| Compound | Symmetry | experiment | Method | Constant-volume heat capacity CV at 298 K (MLIP, harmonic approximation) [J/(mol K)] |
|---|---|---|---|---|
| strontium metasilicate (SrSiO3) | Pm-3m | SrSiO3 (C2/c): heat capacity = 88.5 J/(mol K) (298.15 K, evaluated compilation) | a learned potential, harmonic, at constant volume, on a structure that the potential relaxed and DFT didn't | 88.5 |
| AgMg3Sb3 | Cm | - | PET-MAD, harmonic, at constant volume, on a structure that the potential relaxed and DFT didn't | 167.3 |